C$_{18}$H$_{12}$N$_2$O$_2$ in #2 | HSE06+D3(BJ) | volume: 9.6 Å³ per atom [lab value: volume 9.83 Å³/atom (diffraction)]
ErTm5N6 in C2/m | r²SCAN shifted to the HSE06 gap | refractive index at long wavelengths: 2.92 | electronic permittivity: 8.51 | refractive index at 589 nm: 3.06 | birefringence at long wavelengths: 0.000 | birefringence at 589 nm: 0.002 | onset of direct absorption at 1 per μm: 1.55 eV